According to r2SCAN+D3(BJ)-ATM, BaBiSbO$_{6}$ (P312) (on the lattice of BaBiAsO6) (remark: without LO-TO splitting) has a highest zone-center phonon of 684 cm-1.
At the r2SCAN+U level, Ba$_{2}$FeO$_{4}$ (Pnma) (remark: has imaginary modes; without LO-TO splitting) shows a highest zone-center phonon of 718 cm-1.
According to PET-OMat-S+D3(BJ) (machine-learned potential), stannite-type Cu$_{2}$CdGeTe$_{4}$ (remark: without LO-TO splitting) has a highest zone-center phonon of 228 cm-1.
According to r2SCAN+rVV10, cinnabar-type mercury(II) selenide (remark: without LO-TO splitting) has a highest zone-center phonon of 221 cm-1. Experimentally, HgSe (F-43m) has a highest zone-centre phonon of 133 cm⁻¹ (90 K, Raman scattering).
According to HISS, NaMoTl$_{2}$F$_{6}$ (Fm-3m) (remark: without LO-TO splitting) has a highest zone-center phonon of 539 cm-1.
At the r2SCAN level, ZnHgSe2 (Cm) (+1% uniaxial strain along [001]) (remark: without LO-TO splitting) shows a highest zone-center phonon of 204 cm-1.
According to PBEsol, Zr$_{3}$PtCu$_{2}$Al$_{3}$ (P-62m) (remark: without LO-TO splitting) has a highest zone-center phonon of 356 cm-1.
At the PBEsol level, ordered Sc$_{0.5}$In$_{0.25}$Al$_{0.25}$N (P4mm) (remark: without LO-TO splitting) shows a highest zone-center phonon of 737 cm-1.
According to PET-OMAD-S (machine-learned potential), TiCuB (Cmcm) (remark: without LO-TO splitting) has a highest zone-center phonon of 850 cm-1.
According to r2SCAN, Li$_{10}$Zn$_{4}$O$_{9}$ (P4$_{2}$/nmc) (remark: without LO-TO splitting) has a highest zone-center phonon of 713 cm-1.
At the HSEsol level, Hf2Si (I4/mcm) (-1.2% biaxial strain in the (001) plane) (remark: without LO-TO splitting) shows a highest zone-center phonon of 367 cm-1.
At the r2SCAN+D3(BJ) level, C8H32N4O16P4 (I-4) (at 4 GPa) (remark: without LO-TO splitting) shows a highest zone-center phonon of 3492 cm-1.
At the r2SCAN+U level, In$_{2}$CrSbO$_{8}$ (Cmmm) (remark: without LO-TO splitting) shows a highest zone-center phonon of 775 cm-1.
At the r2SCAN+rVV10 level, Ag2Sn3Te4 (C2/m) (remark: without LO-TO splitting) shows a highest zone-center phonon of 137 cm-1.
According to r2SCAN, tantalum monophosphide (I4$_{1}$md) (remark: without LO-TO splitting) has a highest zone-center phonon of 412 cm-1. In the lab, it shows a highest zone-centre phonon of 411 cm⁻¹ (single crystal, Raman at room temperature).
According to HSEsol, Co$_{3}$NiRu$_{4}$ (Im-3m) (remark: doubtful; without LO-TO splitting) has a highest zone-center phonon of 288 cm-1.
At the LDA level, alpha-iron disilicide (+2% uniaxial strain along [001]) (remark: without LO-TO splitting) shows a highest zone-center phonon of 524 cm-1.
According to BLYP, rock-salt rubidium bromide (Fm-3m) (remark: without LO-TO splitting) has a highest zone-center phonon of 70 cm-1. As measured, RbBr (Fm-3m) has a highest zone-centre phonon of 88 cm⁻¹ (film, far-infrared transmission).
According to r2SCAN, BaAg(SO4)2 (C2/m) (remark: without LO-TO splitting) has a highest zone-center phonon of 1298 cm-1.
At the r2SCAN level, Sc$_{2}$RhPt (P4/mmm) (remark: without LO-TO splitting) shows a highest zone-center phonon of 311 cm-1.
According to r2SCAN, ZrV$_{2}$C$_{2}$ (R-3m) (remark: without LO-TO splitting) has a highest zone-center phonon of 602 cm-1.
According to r2SCAN+U+rVV10, K$_{2}$CoBr$_{4}$ (P2$_{1}$/m) (remark: has imaginary modes; without LO-TO splitting) has a highest zone-center phonon of 251 cm-1.
According to PET-MAD-S 1.6 (machine-learned potential), Pd7Au (Fm-3m) (remark: without LO-TO splitting) has a highest zone-center phonon of 209 cm-1.
According to r2SCAN, Rb$_{2}$Zn$_{3}$S$_{4}$ (Ibam) (remark: without LO-TO splitting) has a highest zone-center phonon of 337 cm-1.